r2SCAN+rVV10 gives monoclinic Na8Ta2WSe12 (Cc, no. 9) a shear modulus of 8 GPa and a Young's modulus of 21 GPa.
r²SCAN predicts that cubic HfNi4Au (F-43m, no. 216) has a mean Bader charge (Hf) of 1.82 e, a mean Bader charge (Ni) of -0.27 e and a mean Bader charge (Au) of -0.74 e.
r2SCAN+rVV10 predicts that tetragonal Sr2Pd3InSb4 (P-4m2, no. 115) has a field gradient Vzz (Sr) of 2.59 ×10²¹ V/m², a field gradient's asymmetry (Sr) of 0.43, a quadrupole coupling size (Sr) of 19.1 MHz, a highest NQR line (Sr) of 3.13 MHz, a field gradient Vzz (In) of -5.15 ×10²¹ V/m² and a field gradient's asymmetry (In) of 0.00.
r²SCAN predicts that In2GaP2As (P3m1) has an energy of formation of -0.4 eV/atom.
r²SCAN predicts that tetragonal CrNi6Ir (I4/mmm, no. 139) has a states at Fermi level with spin-orbit coupling of 1.29 per eV per atom and a cohesive energy with spin-orbit coupling of 4.67 eV/atom.
r²SCAN predicts that hexagonal W2GaC (P6_3/mmc, no. 194) (at 4.5 GPa) has a volume of 13 Å³/atom.
HSE03 predicts that rhombohedral Ti4IrNi3 (R-3m, no. 166) (+1.6% biaxial strain in the (0001) plane) has a volume of 14 Å³/atom.
the study of doping limits (r2SCAN+rVV10, against HSE06's band edges) gives Zn5SeS4 (I-4) a p-type doping limit above the valence-band top of -0.31 eV and a n-type doping limit below the conduction-band bottom of 0.16 eV.
r2SCAN+rVV10 gives P-3m1 Ta2C(0001) on C2/m TaAs2(20-1) a work of separation of 3.88 J/m², a shortest distance across of 2.47 Å and a contact potential of -0.126 eV.
r²SCAN gives tetragonal La2Rh4AlSi3 (P-4m2, no. 115) a colour CIELAB (L*) of 74, a colour CIELAB (a*) of 5, a colour CIELAB (b*) of 2 and a colour CIELAB (C*) of 5.
GGA-PBEsol gives monoclinic La3NOS2 (C2/m, no. 12) a volume of 22 Å³/atom.
r2SCAN+U predicts that triclinic NiCoV4O12 (P1, no. 1) (remark: without LO-TO splitting) has a top optical phonon of 969 cm-1.
r²SCAN predicts that La12Ni6P (Im-3) has a states at the Fermi level of 1.14 per eV per atom.
r2SCAN+U predicts that triclinic CrNbF6 (P-1, no. 2) has an energy above hull of 30 meV/atom and a density of 3.72 g/cm³.
r2SCAN+rVV10 gives monoclinic CaPt2Bi2 (P2_1/m, no. 11) an interband ε2 (3 eV) of 13 and an interband ε2 (5 eV) of 7.1.
r²SCAN predicts that trigonal Mg3Zn8Sn (P3m1, no. 156) has a volume of 17 Å³/atom.
When FeS2 (Pnnm) at ambient pressure is measured, the volume is 13.61 Å³/atom (diffraction). mBEEF predicts that marcasite FeS2 (Pnnm) (at 8 GPa) has a volume of 13 Å³/atom.
r²SCAN predicts that tetragonal ZnAl4 (I4/m, no. 87) has a mean Bader charge (Zn) of -0.56 e and a mean Bader charge (Al) of 0.14 e.
r2SCAN+rVV10 with HSE06 band edges predicts that the FeAl3Si2 (110)/SiS2 (100) interface (remark: this method failed a lab check: a barrier's change between two metals on one substrate) has an electron barrier of 0.725 eV and a hole barrier of 3.15 eV.
r²SCAN gives Mg3In (Pmmm) a field gradient Vzz (In) of 7.13 ×10²¹ V/m², a field gradient's asymmetry (In) of 0.08, a quadrupole coupling size (In) of 133 MHz and a highest NQR line (In) of 22.2 MHz.
r²SCAN predicts that orthorhombic Pd3GeBi2 (Cmc2_1, no. 36) has a computed band gap of 0.0 eV.
r2SCAN with spin–orbit coupling predicts that monoclinic MnGa2MoO6 (C2/c, no. 15) has an orbital moments (spins along [0.29 0 1], Mo) of -0.123 μB and an orbital moments (spins along b, Mo) of -0.071 μB.
r2SCAN+U+rVV10 gives AgCu2PuCl8 (P-1) a site moments (Ag) of 0.08 μB and a site moments (Cu) of 0.29 μB.
r2SCAN+rVV10 gives monoclinic HI3O8 (P2_1/c, no. 14) a mean electron mass of 0.64 m_e.
r²SCAN predicts that orthorhombic Nb3Ru2Ir (Cmmm, no. 65) has an interband ε2 (0.5 eV) of 56, an interband ε2 (0.75 eV) of 20, an interband ε2 (1 eV) of 13, an interband ε2 (1.25 eV) of 12, an interband ε2 (1.5 eV) of 19 and an interband ε2 (2 eV) of 38.
As measured, PdSn (Pnma) has a volume of 18.74 Å³/atom (diffraction). GGA-PBEsol gives hexagonal PdSn (P6_3/mmc, no. 194) a volume of 20 Å³/atom.
r²SCAN predicts that BiCuMgS3 (P21/m) has a mean electron mass of 0.48 m_e.
HSE06 predicts that the tetragonal Ca3Ti2O7 (001) surface (I4/mmm, no. 139) (TiO2-terminated, with Ca beneath, from the bulk band edges) has a surface electron affinity of 3.5 eV.
r2SCAN+rVV10 predicts that C24H26N4O6S2 (P-1) has a mean Bader basin volume (C) of 10.2 Å³, a mean Bader basin volume (H) of 5.7 Å³, a mean Bader basin volume (O) of 17.3 Å³, a mean Bader basin volume (N) of 13.9 Å³ and a mean Bader basin volume (S) of 5.2 Å³.
r²SCAN gives rhombohedral molybdenum triboride (R-3m, no. 166) an elastic constant C33 of 431.0 GPa, an elastic constant C44 of 253.2 GPa, a Poisson's ratio (Hill average) of 0.174, a longitudinal speed of sound in a polycrystal of 10.06 km/s, a transverse speed of sound in a polycrystal of 6.320 km/s and an elastic Debye temperature of 990.0 K.
HSE06 with spin–orbit coupling gives mobile electrons in stibiocolumbite (NbSbO4) a Seebeck coefficient at 600 K (doping 1e+18 per cm³) of -800 μV/K, a Seebeck coefficient at 600 K (doping 1e+19 per cm³) of -601 μV/K, a Seebeck coefficient at 600 K (doping 1e+20 per cm³) of -403 μV/K and a Seebeck coefficient at 600 K (doping 1e+21 per cm³) of -207 μV/K.
r2SCAN+U predicts that monoclinic GeMoO2 (P2/c, no. 13) has a density of 6.15 g/cm³.